Calculated properties

Calculations on Ac$_2$Cu$_2$O$_5$ (Pbam) with r²SCAN+U yield a formation energy of -2.44 eV/atom.

With DFT-r2SCAN, we obtain for CaNi$_2$Si$_3$ (C2/m) a resistivity times mean free path along worst axis of 66.4 ×10⁻¹⁶ Ω m².

Measurements on UV2O8 (Pnma) find a volume of 15.90 Å³/atom (diffraction). With DFT-r2SCAN, we obtain for UV2O8 (Pnma) a volume of 16.8 Å³/atom.

With DFT-r2SCAN, we obtain for La$_2$Zn$_5$Pb (Cmcm) a shear modulus of 41.7 GPa, a Young's modulus of 104 GPa, a Poisson ratio of 0.25, a density of 7.68 g/cm³, a hydrostatic bulk modulus of 68.3 GPa and a universal anisotropy index of 0.24.

Calculations on the point defect O$_\text{Cl}$ in C$_8$H$_{20}$Cl$_4$N$_2$Pb (P2$_1$/c) (site 4e at 0.23 0.07 0.15) with r²SCAN+rVV10 with HSE06 band edges (remark: further charges may be stable; By its imaginary polar vibration the perfect crystal would distort at 0 K, and these numbers are for the undistorted form) yield a transition level above valence band (0/-1) of 1.00 eV and a transition level below conduction band (0/-1) of 2.89 eV.

With r²SCAN+rVV10, we obtain for Na$_3$InCl$_6$ (P$\bar{3}$1c) a gap slope with pressure of 73.6 meV/GPa, a calculated gap slope with log volume of -1.69 eV, a calculated least direct gap slope with log volume of -1.30 eV and a hydrostatic bulk modulus of 23.0 GPa.

With HSE06 + SOC, we obtain for n-type conduction in Zn$_2$SiS$_4$ (I$\bar{4}$2m) a Seebeck coefficient at 900 K (doping 1e+18 per cm³) of -547 μV/K, a Seebeck coefficient at 900 K (doping 1e+19 per cm³) of -353 μV/K, a Seebeck coefficient at 900 K (doping 1e+20 per cm³) of -195 μV/K and a Seebeck coefficient at 900 K (doping 1e+21 per cm³) of -116 μV/K.

Calculations on NdB$_6$ (Pm$\bar{3}$m) with DFT-r2SCAN yield a nearest neighbours (B–B) of 1.65 Å and a nearest neighbours (Nd–B) of 3.03 Å.

Calculations on black ZnP$_2$ with DFT-r2SCAN yield a percent change of axes for 1 percent of volume (a) of 0.29, a percent change of axes for 1 percent of volume (b) of 0.36 and a percent change of axes for 1 percent of volume (c) of 0.35.

Calculations on Ir$_4$Sb$_4$TeSe$_3$ (R3) with MS2 (remark: doubtful: it includes the strain energy of another functional's geometry) yield a formation energy of -0.45 eV/atom.

With DFT-HSE06, we obtain for the Sn$_\text{Ge}$-Sb$_\text{Si}$ associate in zinc-blende Si$_{0.5}$Ge$_{0.5}$ (an ordered alloy) (remark: Sn_Ge(0) can rearrange into a lower defect) a binding energy (positive if they attract) (Fermi level at the valence band's top) of 0.01 eV, a binding energy (positive if they attract) (Fermi level at mid-gap) of 0.01 eV, a binding energy (positive if they attract) (Fermi level at the conduction band's bottom) of 0.01 eV and a binding energy (positive if they attract) (between neutral defects) of 0.01 eV.

With DFT-r2SCAN, we obtain for BiF3 (Cmcm) a mean electron effective mass of 1.10 m_e.

Calculations on BaPdPtO6 (P312) with DFT-r2SCAN yield a bulk modulus of 94 GPa.

Calculations on the Ca$_2$LaGa$_3$ZrSi$_2$O$_{14}$ (100) surface (C2) (against: SiC) with HSE06, as a correction to r²SCAN yield a surface ionisation energy by HSE06 of 8.31 eV and a surface electron affinity by HSE06 of 2.41 eV.

Calculations on Ga2TeSeS (#9) with r²SCAN+rVV10 yield a mean Bader charge (Ga) of 1.02 e, a mean Bader charge (Te) of -0.44 e, a mean Bader charge (Se) of -0.70 e and a mean Bader charge (S) of -0.90 e.

Calculations on RbAmS$_4$ (P4/nbm) with r²SCAN+rVV10 yield a plasma frequency of 0.71 eV, a rms Fermi velocity of 0.99 ×10⁵ m/s, a resistivity times mean free path of 115 ×10⁻¹⁶ Ω m², a lowest plasma frequency of 0.08 eV, a highest plasma frequency of 0.87 eV and a resistivity times mean free path along best axis of 77.9 ×10⁻¹⁶ Ω m².